At the r2SCAN + SOC level, BBa3N3 (P4/mmm) (remark: The undoped crystal's own electrons and holes change the coefficient by 10 μV/K or more up to 10¹⁸ per cm³ at 600 K and up to 10¹⁹ at 900 K, and the second set's often at heavier doping and lower temperature too. Those values hang on the gap, and on giving electrons and holes the same relaxation time. r2SCAN usually makes a gap too narrow. HSE06 gives these bands a gap of 1.31 eV) shows an intrinsic Seebeck coefficient at 600 K with DOS scattering of -619 uV/K and an intrinsic Seebeck coefficient at 900 K with DOS scattering of -433 uV/K.
At the r2SCAN with HSE06 band edges level, C_O in ErO4P (I4_1/amd) (at the chemical potential limit most favorable to the defect) (remark: further charges may be stable) shows an E_f(q = +2, E_F = E_VBM) of 0.42 eV, an E_f(q = +1, E_F = E_VBM) of 2.04 eV, an E_f(q = 0, E_F = E_VBM) of 4.41 eV, an E_f(q = -1, E_F = E_VBM) of 8.60 eV and an E_f(q = -2, E_F = E_VBM) of 13.88 eV.
According to r2SCAN+U, Fe2Mo2O10Zn (P3m1) has a bulk elastic modulus of 100 GPa.
At the DFT-r2SCAN level, C6Cr23 (Fm-3m) shows a bulk elastic modulus of 76 GPa.
At the DFT-r2SCAN level, Cu3Ge4NiY2 (P-4m2) shows an EFG V_zz (Y) of 2.34 ×10²¹ V/m², an yttrium electric field gradient (EFG) asymmetry parameter of 0.22, an EFG V_zz (Ni) of -0.19 ×10²¹ V/m², a nickel electric field gradient (EFG) asymmetry parameter of 0.00, an absolute value of eQV_zz/h at the nickel nucleus of 0.757 MHz and a Ni NQR frequency ν_NQR (highest line) of 0.378 MHz.
At the DFT-HSE06 level, Cl_O in amorphous O66.67Te33.33 (mean across sites) (remark: this method missed its lab check; a learned potential made the glass) shows a vertical charge transition level above the VBM, charge 0 to +1 of 0.67 eV, an E_CBM − ε_vert(0→+1) of 3.23 eV, a vertical charge transition level above the VBM, charge 0 to -1 of 3.19 eV and an E_CBM − ε_vert(0→-1) of 0.71 eV.
According to DFT-r2SCAN, CoPtRuV (Pmmm) has a d(log moment)/d(log volume) of 3.09 and a bulk modulus of 216 GPa.
At the DFT (LDA) level, L10 MnNi shows a net magnetization of 2.08 μ_B/atom.
According to DFT-r2SCAN, HfMgO4Zn (Imma) (remark: without LO-TO splitting) has a highest-frequency Γ mode without LO–TO splitting of 686 cm⁻¹.
At the DFT-r2SCAN level, Ba3LiNbO6 (R-3c) shows a mean net atomic charge of Li from Bader analysis of 0.91 e, a mean net atomic charge of Ba from Bader analysis of 1.54 e, a mean net atomic charge of Nb from Bader analysis of 2.79 e and a mean net atomic charge of O from Bader analysis of -1.39 e.
According to DFT-r2SCAN, CuFeSe2 (P-4m2) has a net magnetization of 0.00 μ_B/atom.
According to DFT-r2SCAN, BaAuGe2 (Cmcm) has an average interband dielectric loss factor ε″ over the 800–2500 nm band of 28.
According to LAK, Ge2N8Si3Sn (Cc) (remark: doubtful) has a hole effective mass (harmonic mean over directions) of 1.427 m_e.
According to DFT-r2SCAN, Ba3Ag5 (Cmcm) has a density of states at the Fermi energy of 0.45 per eV per atom.
According to PET-OMat-S (machine-learned potential), neutral V_Se (site 2 of 2) in GeSc4Se2Te (P2/m) (32-atom supercell, elemental reference states) has an E_f of 3.95 eV.
At the DFT-r2SCAN level, Cr8HfNb3 (P3m1) shows a theoretical band gap with SOC of 0.00 eV.
At the DFT-r2SCAN level, AlGeLaZn2 (P4/nmm) shows a bulk elastic modulus of 82 GPa.
At the DFT-r2SCAN level, FeGa2Zr6 (P-62m) shows a 4d-projected local density of states at the Fermi level per eV per zirconium atom of 1.03, a 3d-projected local density of states at the Fermi level per eV per iron atom of 0.78, a 4s-projected local density of states at the Fermi level per eV per gallium atom of 0.020 and a 4p-projected local density of states at the Fermi level per eV per gallium atom of 0.31.
According to r2SCAN+rVV10, Rb2CeThSe4 (P2/m) has a theoretical bandgap energy of 0.00 eV.
At the DFT-PBEsol level, Ba2CaF6 (Immm) (remark: without LO-TO splitting) shows a highest-frequency Γ mode without LO–TO splitting of 331 cm⁻¹.
At the r2SCAN+rVV10 level, Na2AgSb (Cmcm) (at 300 K) shows a lattice contribution to the thermal conductivity parallel to a of 1.1 W/m·K, a LTC along the b-axis of 1.2 W/m·K and a lattice thermal conductivity along [001] of 1.9 W/m·K.
At the DFT-r2SCAN level, Co79Y21 glass (at.%) (remark: a learned potential made the glass) shows a mass per unit volume of 7.330 g/cm3 and a formation energy per atom (E_form) of 0.018 eV/atom.
According to r2SCAN+U, Cu5FeO8 (F-43m) has an EFG V_zz (Fe) of 0.00 ×10²¹ V/m².
According to optB88-vdW, Ca2CuO3 (Immm) ([100] axis strained uniaxially by -3%) has a lowest zone-centre optic mode frequency (negative when imaginary) of 153.7 cm⁻¹.
At the r2SCAN with HSE06 band edges level, V_La in CoLa3O6S3W (P6_3/m) (remark: further charges may be stable) shows a N_unpaired (q = +1) of 0.00, a N_unpaired (q = -2) of 1 and a N_unpaired (q = -3) of 0.00.
At the DFT (LDA) level, neutral V_Sb (site 1 of 2) in ordered InAs0.2Sb0.8 (Cm) (30-atom supercell, elemental reference states) (remark: doubtful: it includes the strain energy of another functional's geometry) shows an E_f of 2.69 eV.
Measurements on CoFe2O4 (Fd-3m) find a thermal conductivity of 6.28 W/(m K) (inverse spinel, 298 K, approximate value). According to DFT-r2SCAN, spinel CoFe2O4 (remark: without scattering by electrons or spins) has a BTE-calculated LTC along the a axis at 300 K using r2SCAN of 14.85 W/m·K, a b-axis lattice thermal conductivity at 300 K from the Boltzmann transport equation with r2SCAN of 14.85 W/m·K, a lattice thermal conductivity along the c axis at 300 K (BTE, r2SCAN) of 14.85 W/m·K, an average lattice thermal conductivity κ_L at 300 K without isotope scattering (Boltzmann transport equation, r2SCAN) of 14.87 W/m·K and a largest eigenvalue of κ_lat (r2SCAN, phonon BTE, T = 300 K) of 14.85 W/m·K.
According to DFT-r2SCAN, Na3US4 (Cmmm) has a theoretical bandgap energy of 1.08 eV.
At the DFT-r2SCAN level, O4TaTb (C2/c) shows an elastic constant C44 of 69.9 GPa, an elastic constant C55 of 94.1 GPa, an elastic constant C66 of 68.0 GPa, an elastic constant C15 of 14.0 GPa, an elastic constant C25 of -5.0 GPa and an elastic constant C35 of -24.3 GPa.
Measurements on BaSi2 (Pnma) find a smallest direct gap of 1.39 eV (film, 500 nm, 295 K, direct absorption edge from photocurrent spectrum). At the AM05 level, orthorhombic BaSi2 (Pnma) shows a theoretical direct gap E_g,dir of 0.931 eV.
According to SevenNet-0 (machine-learned potential), FH2K3 (I4/mmm) (remark: without LO-TO splitting) has a highest-frequency Γ mode without LO–TO splitting of 610 cm⁻¹.
According to HSE06 + SOC, NbO2 (C2/m) has an equilibrium electron-hole pair density of the undoped crystal at 300 K of 1.8e+17 cm⁻³, an equilibrium electron-hole pair density of the undoped crystal at 600 K of 1.4e+19 cm⁻³ and an equilibrium electron-hole pair density of the undoped crystal at 900 K of 7.9e+19 cm⁻³.